NiPd2Cu (R-3m); DFT-r2SCAN; total magnetic moment per atom: 0.33 μ_B/atom
Hg2ZnSe3 (Cc), holes; r²SCAN with spin–orbit coupling (remark: The undoped crystal's own electrons and holes change the coefficient by 10 μV/K or more up to 10¹⁹ per cm³ at 300 K, up to 10²⁰ at 600 K and up to 10²⁰ at 900 K, and the second set's often at heavier doping and lower temperature too. Those values, of which some even have their sign reversed, hang on the gap, and on giving electrons and holes the same relaxation time. r2SCAN usually makes a gap too narrow. HSE06 gives these bands a gap of 0.47 eV); (PF/τ)_max (300 K): 8.0 ×10¹⁰ W/(m K² s); (PF/τ)_max (600 K): 26 ×10¹⁰ W/(m K² s); (PF/τ)_max (900 K): 44 ×10¹⁰ W/(m K² s)
1T-SiTe2 (P-3m1); vdW-DF3-opt2; total magnetic moment per atom: 0.00 μ_B/atom
CaMg3Ga2 (C2/m); DFT-r2SCAN; spectral extent of optical hyperbolicity: 0.00 eV; mean imaginary part of the interband dielectric function from 800 to 2500 nm: 35
Sr3Al3N5 (P-1); derived from G₀W₀@HSE06; G₀W₀ quasiparticle gap opening relative to HSE06: 0.70 eV
alpha-diplatinum silicide; DFT-r2SCAN; D(EF) with spin-orbit interaction: 0.25 per eV per atom; cohesive energy including spin-orbit coupling: 5.71 eV atom⁻¹
Ba2Cu3AmO6 (P4/mmm); r²SCAN+U; 5p-projected electron count per Ba site in the occupied bands: 5.9; barycentre of the filled part of the Ba 5p band referenced to the valence band edge Ev: -12.27 eV; 3d-projected electron count per Cu site in the occupied bands: 9.4; barycentre of the filled part of the Cu 3d band referenced to the valence band edge Ev: -4.14 eV; 6d-projected electron count per Am site in the occupied bands: 1.2; barycentre of the filled part of the Am 6d band referenced to the valence band edge Ev: -4.56 eV
Ba3Pt7B2 (R-3m); DFT-r2SCAN; N(EF): 0.21 per eV per atom
CsAuPSe2S (C2/m); r²SCAN+rVV10; calculated band gap Eg: 1.48 eV
Rh2In3 (P-3m1), at 4 GPa; HSE03; calculated band gap Eg: 0.00 eV
ScBr2Cl (C2/m); r²SCAN+rVV10; scandium electric field gradient (Vzz): 0.40 ×10²¹ V/m²; Sc-site field-gradient asymmetry parameter: 0.68; absolute value of eQV_zz/h at the scandium nucleus: 2.12 MHz; highest Sc NQR frequency: 0.431 MHz; bromine electric field gradient (Vzz): -12.7 ×10²¹ V/m²; Br-site field-gradient asymmetry parameter: 0.18
C16H15 (P-1); r²SCAN+rVV10; energy offset between the first and second valence bands: 1.09 eV
CsTmZnSe3 (Cmcm), temperature: 300 K; r²SCAN+rVV10; median vg (heat carriers, lowest-κ direction): 1.1 km/s; median lifetime of the phonons responsible for heat conduction along the hardest heat-flow direction: 16 ps
SrAg2Sb2 (I4/mmm); r²SCAN+rVV10; ρλ product along the least favorable axis: 25.8 ×10⁻¹⁶ Ω m²
AgMg2AlSe4 (I-42m), magnesium vacancy (V(Mg)); DFT-HSE06 (remark: further charges may be stable); transition level ε(2+/0) measured from the VBM: 0.47 eV; transition level ε(2+/0) measured down from the CBM: 2.44 eV; acceptor ionization energy (0/−): 0.61 eV; transition level ε(0/−) measured down from the CBM: 2.29 eV; transition level ε(−/2−) measured from the VBM: 1.16 eV; transition level ε(−/2−) measured down from the CBM: 1.75 eV
YbBi2S4 (Pnma); DFT-r2SCAN; average electron effective mass: 1.20 m₀
Fe2IrPd (R-3m); DFT-r2SCAN; E(lowest collinear) − E(spin spiral): 0.0 meV per magnetic atom; spin-spiral twist rate q: 0 ° per nm; spin-spiral turn angle between the closest neighbors that turn, measured from collinear alignment: 0.00 deg; fraction of the spin-twist energy cost canceled by competing exchange interactions: 20 %
TiMoRuCo3 (R3m); PET-OMat-S (machine-learned potential); formation energy: -0.07 eV atom⁻¹
KAgZnS2 (Cmme); r²SCAN+rVV10; 3p-projected electron count per S site in the occupied bands: 5.2; barycentre of the filled part of the S 3p band referenced to the valence band edge Ev: -2.65 eV
europium titanate (Pm-3m); DFT-PBE; compression modulus: 177 GPa [experiment: bulk modulus 180.9 GPa (cubic perovskite, powder, 300 K, high-pressure x-ray diffraction)]
Nb2OF8 (P2/c), interstitial F; DFT-HSE06; transition level ε(+/0) measured from the VBM: 1.83 eV; donor ionization energy (+/0): 4.55 eV; acceptor ionization energy (0/−): 2.51 eV; transition level ε(0/−) measured down from the CBM: 3.86 eV
Ge5AsTe4(101) slab (I4/mmm), terminated by Ge over As; r²SCAN+rVV10; work function φ: 4.50 eV
PdPt14Ga (Amm2); DFT-r2SCAN; shortest Pt–Ga bond length: 2.72 Å; distance between nearest platinum atoms: 2.73 Å; shortest Pd–Ga bond length: 2.75 Å
four-layer hexagonal barium ruthenate; DFT-r2SCAN (remark: may be too low, without LO-TO splitting); phonon cutoff frequency: 621 cm-1